r2SCAN+rVV10 run on La5Ru2Te2 (space group Cmce) finished: plasma frequency = 1.69 eV, rms Fermi velocity = 2.00 ×10⁵ m/s, resistivity times mean free path = 38.9 ×10⁻¹⁶ Ω m², lowest plasma frequency = 0.70 eV, highest plasma frequency = 2.03 eV, resistivity times mean free path along best axis = 26.6 ×10⁻¹⁶ Ω m²
r2SCAN+rVV10 run on Na3Y2BiSe6 (space group C2/m) finished: energy above hull = 2 meV/atom, cohesive energy = 4.18 eV/atom, density = 5.03 g/cm³, formation energy with spin-orbit coupling = -1.587 eV/atom
r2SCAN run on Sr2CuGe3 (space group Fmmm) (remark: metallic, and in good metals electrons carry most of the heat) finished: electronic thermal conductivity by Wiedemann Franz at 300 K = 13 W/(m K), bulk over shear modulus = 1.27, longitudinal sound speed = 4.75 km/s, transverse sound speed = 2.94 km/s, mean sound speed = 3.25 km/s, Debye temperature = 336 K, minimum lattice thermal conductivity = 0.71 W/(m K)
r2SCAN run on Li5Ag (space group C2/m) finished: shear modulus = 8 GPa, Young's modulus = 21 GPa
r2SCAN run on CaPdAuGa2 (space group P4/nmm) finished: shear modulus = 26.8 GPa, Young's modulus = 73.1 GPa, Poisson ratio = 0.36, density = 8.30 g/cm³, hydrostatic bulk modulus = 86.1 GPa, universal anisotropy index = 0.66
HSE06 run on WGe2 (space group I4/mmm), substitutional bismuth impurity at the tungsten site (BiW), 1 in 9 finished: density of states within about 0.4 eV of the Fermi level = 0.237 states/eV per atom
r2SCAN run on Ta2RhPd6 (space group C2/m) finished: wavelength (dip in reflectance) = 510 nm, reflectance (dip in reflectance) = 55 %
r2SCAN+rVV10 run on Tl2AcSbS4 (space group Imma) finished: formation energy = -1.02 eV per atom
r2SCAN run on NiGaS2 (space group R3m) finished: interband ε2 (3 eV) = 6.1, interband ε2 (5 eV) = 5.4
r2SCAN run on Ga4As3N (space group P-43m) finished: formation energy = -0.28 eV per atom
rev-vdW-DF2 run on TiSe3 (space group Cmcm) (remark: doubtful: it includes the strain energy of another functional's geometry) finished: formation energy = -0.85 eV per atom
r2SCAN+rVV10 run on TaOF3 (space group Cmcm) finished: elastic constant (C11) = 49.9 GPa, elastic constant (C12) = 6.9 GPa, elastic constant (C13) = 9.9 GPa, elastic constant (C22) = 265 GPa, elastic constant (C23) = 189 GPa, elastic constant (C33) = 275 GPa
r2SCAN+rVV10 run on amorphous Hf0.77Al0.15Zr0.08O1.353N0.382 (remark: a learned potential made the glass) finished: mean Born charge (Al) = 3.01 e, mean Born charge (Hf) = 4.93 e, mean Born charge (N) = -3.10 e, mean Born charge (O) = -2.56 e, mean Born charge (Zr) = 5.07 e
r2SCANh run on ZrSi2O6 (space group C2/c) finished: formation energy = -3.26 eV per atom
HSE06 run on tetragonal SrZrO3 (space group I4/mcm), Sm on Sr's site (remark: The perfect crystal gains by a distortion that a defect or a carrier set off in another calculation, so it is probably unstable at 0 K, and these numbers are for the undistorted form; 4f levels left out) finished: transition level above valence band (+1/0) = 5.22 eV, transition level below conduction band (+1/0) = 0.00 eV
r2SCAN+rVV10 run on AgSn4Te5 (space group I4/mmm) finished: band centre from the Fermi level (filled shells, Te 5s) = -11.34 eV, electrons per atom (filled shells, Te 5p) = 4.3, band centre from the Fermi level (filled shells, Te 5p) = -2.85 eV
r2SCAN run on Nb2Fe3Cu (space group P63/mmc) finished: states at the Fermi level per eV per atom of its element (Nb 4d) = 1.06, states at the Fermi level per eV per atom of its element (Fe 3d) = 0.60, states at the Fermi level per eV per atom of its element (Cu 3d) = 0.19
r2SCAN run on Ba3MgSi2O8 (space group P-3), neutral Mg vacancy, site 1b at 0 0 0.5, Mg-rich finished: formation energy = 8.14 eV
r2SCAN + spin-orbit coupling run on Pt2SeS3 (space group C2/m) (remark: The undoped crystal's own electrons and holes change the coefficient by 10 μV/K or more up to 10¹⁹ per cm³ at 900 K, and the second set's often at heavier doping and lower temperature too. Those values, of which some even have their sign reversed, hang on the gap, and on giving electrons and holes the same relaxation time. r2SCAN usually makes a gap too narrow. HSE06 gives these bands a gap of 1.45 eV) finished: undoped conductivity over relaxation time (best conducting, 600 K) = 0.0021 ×10¹⁸ per Ω m s, undoped conductivity over relaxation time (best conducting, 900 K) = 0.085 ×10¹⁸ per Ω m s, undoped conductivity over relaxation time (second, 600 K) = 0.0018 ×10¹⁸ per Ω m s, undoped conductivity over relaxation time (second, 900 K) = 0.076 ×10¹⁸ per Ω m s, undoped conductivity over relaxation time (third, 600 K) = 0.00078 ×10¹⁸ per Ω m s, undoped conductivity over relaxation time (third, 900 K) = 0.032 ×10¹⁸ per Ω m s
r2SCAN run on Ag2Ga (space group P-62m), (11-20) facet, top layer Ga (out of 3 Ga), then 2 Ag finished: work function = 4.49 eV
r2SCAN run on Ca4Ir7Ge6 (space group Im-3m) finished: volume = 17.1 Å³ per atom
r2SCAN run on HfRhCuZn (space group I-4m2) finished: states at Fermi level with spin-orbit coupling = 0.26 per eV per atom, cohesive energy with spin-orbit coupling = 4.63 eV/atom
r2SCAN run on CuSe2O5 (space group P21/c) finished: electron effective mass = 30.00 electron masses
HSE06+D3 run on As2S3 (space group Pnma) finished: calculated band gap = 1.78 eV; vs experimental value: As2S3 (monoclinic alpha (orpiment), P21/c): band gap 2.7 eV (optical absorption)